Ca2InBiAs (P21/m, #11) / r²SCAN+rVV10 / CIE L* 72 / CIELAB a* 5 / yellowness (b*) 6 / chroma in the CIE L*a*b* colour space 8
CaPtSi3 (I4mm, #107) / r2SCAN / calculated E_g (with SOC) 0.00 eV [experiment: band gap = 0 eV (a metal, no gap)]
GaPSSe3 (P1), +1% biaxial strain in the (001) plane / PET-MAD-S 1.6 (machine-learned potential) / cell volume per atom 26.0 A^3/atom
Sr4Mn3Ge3O15 (P63/m, #176), (0001) surface plane, top layer MnO2 (out of Mn3O6), then Sr4Ge3O9 and, on the other side, top layer Mn2O4 (out of Mn3O6), then Sr4Ge3O9 / r2SCAN / mean surface energy γ 1.07 J m⁻² / mean direction-averaged surface stress (tensile positive) 1.3 N/m
C2/m Nb6C5(021) on Fd-3m ZrMo2(111) / r²SCAN+rVV10 / work of separation 5.12 J m⁻² / closest atomic contact across the interface 2.05 angstrom / work function difference (film minus the substrate) -1.31 eV
Co5Ni (P-62m) / PBEsol+DMFT at 600 K with a fixed double counting / DMFT magnetic-ion character of the band-edge states (lesser of the two edge values, 0 if there is no gap or a broad band defines it) 0.00 %
Hg2PuF8 (C2, #5) / r2SCAN / conduction-band effective mass along a 23 m₀ / electron mass parallel to the b-axis 28 m₀ / electron effective mass perpendicular to the ab plane 31 m₀
Fe4Ir (I4/m, #87), uniaxially strained by +3% along [110], zero transverse strain / r2SCAN / magnetic moment per atom 2.44 Bohr magnetons per atom
ZnPtO3 (R-3) / r2SCAN / O quadrupolar coupling constant C_Q (absolute value) 7.38 MHz / highest O NQR frequency 2.18 MHz
ZrBr2Cl6 (C2/c, #15) / r²SCAN+rVV10 / calculated min. direct gap 2.53 eV
Pd5Ni4 (Immm, #71), ↑↓↑↓ spin stacking of (100) planes / rMS-RPBEl / D(E) averaged from about 0.4 eV below to about 0.4 eV above E_F 0.916 states/eV per atom / largest local spin magnetic moment μ_spin 0.984 μB
Sr2CdZn4Sn3 (P-4m2, #115) / r2SCAN / Sn 5p electron count per atom (filled states) 4.0 / occupied Sn 5p band center relative to the Fermi level -2.66 eV
AgInS2 (110)/AlInP2 (100) [zincblende (110)] / r²SCAN+rVV10 / work of separation 1.70 J m⁻² / minimum atom–atom separation across the interface 2.28 angstrom / interfacial dipole step Δ_dip 0.04 eV
Sc2Hf3NbN6 (C2/m, #12) / r2SCAN / ε″ (interband, 0.5 eV) 52 / ε″ (interband, 0.75 eV) 26 / ε″ (interband, 1 eV) 115 / ε″ (interband, 1.25 eV) 39 / ε″ (interband, 1.5 eV) 17 / ε″ (interband, 2 eV) 5.5
Ti2InN (0001)/MgO (100) / r²SCAN+rVV10 / closest atomic contact across the interface 2.42 angstrom / interface dipole (ID) 2.68 eV
SrMg2SnGe (I4mm) / r2SCAN / absorption cross section per particle volume (C_abs/V) for a small sphere immersed in water, 400 to 700 nm 12 μm²/μm³ / absorption cross section per particle volume (C_abs/V) for a small sphere immersed in water, 700 to 1350 nm 3.1 μm²/μm³